monoclinic Cu2GeS3 (space group Cc)
functional: an optimally tuned hybrid with spin-orbit coupling
computed band gap: 1.2 eV
experimental value: band gap 1.59 eV (exciton photoluminescence)

Ca2BiH (space group #129)
functional: hybrid DFT (HSE06)
computed band gap: 0.8 eV